Computed values

* ScAgGe (Pnma): r2SCAN meta-GGA interband contribution to ε2 at 0.5 eV 14, interband contribution to ε2 at 0.75 eV 16, interband contribution to ε2 at 1 eV 23, interband contribution to ε2 at 1.25 eV 24, interband contribution to ε2 at 1.5 eV 29, interband contribution to ε2 at 2 eV 27
* PdCr2O6 (Pnnm): r²SCAN+U max. atomic-sphere spin moment ms 1.75 μB, energy of the most stable non-altermagnetic spin configuration with respect to the most stable altermagnetic one -50 meV per magnetic atom
* Ti3Ga2Sn (Cmmm): r2SCAN meta-GGA per-atom electron population of the occupied Ti(3d) states 3.0, Ti 3d-band center vs. EF (occupied states) -1.54 eV, per-atom electron population of the occupied Ga(4s) states 1.1, Ga 4s-band center vs. EF (occupied states) -7.04 eV, per-atom electron population of the occupied Ga(4p) states 2.4, Ga 4p-band center vs. EF (occupied states) -3.48 eV
* MgZnSe2 (I-42d): r²SCAN+rVV10 and r²SCAN ν of the strongest IR band 288 cm⁻¹, intensity of the strongest IR band 419 km/mol, combined IR intensity of all vibrational modes 915 km/mol, maximum polar-mode LO frequency ωLO 329 cm⁻¹
* Mg14ZnMnO16 (P4/mmm): r²SCAN+U bulk modulus 167 GPa
* AgZnGaTe3 (Cm), holes: HSE06 + SOC maximum PF/τ at 300 K 6.9 ×10¹⁰ W/(m K² s), maximum PF/τ at 600 K 18 ×10¹⁰ W/(m K² s), maximum PF/τ at 900 K 29 ×10¹⁰ W/(m K² s)
* AgBiP2Se6 (R-3), on the r2SCAN+rVV10 structure: r²SCANh calculated Eg 2.14 eV; vs experiment: band gap 1.44 eV (single crystal, optical transmission)
* MgInVO4 (P4122): r²SCAN+U spacing between the uppermost valence band and the next one of like spin 0.00 eV
* AgAl3As2Se2 (P-4m2): full matrix elements in PBEsol, on HSE06's bands electron mobility μe (full matrix elements) 900 cm2/V·s, μh from full matrix elements 54 cm2/V·s
* Bi3In4S10 (P-1), Cl on S's site, site 2i at 0.38 0.46 0.67, in the growth that favours it most: r²SCAN with HSE06 band edges (remark: further charges may be stable) formation energy at the VBM for charge state +1 -0.70 eV, formation energy at the VBM for charge state 0 0.88 eV
* NpPu2F8 (C2/m): r2SCAN meta-GGA magnitude of ms(Np) with SOC 3.40 μB, magnitude of ms(Pu) with SOC 4.69 μB, total spin mag. moment incl. SO coupling 14.61 μB per formula unit
* Yb3Ni7B2 (P63/mmc): r2SCAN meta-GGA magnitude of ms(Yb) with SOC 0.19 μB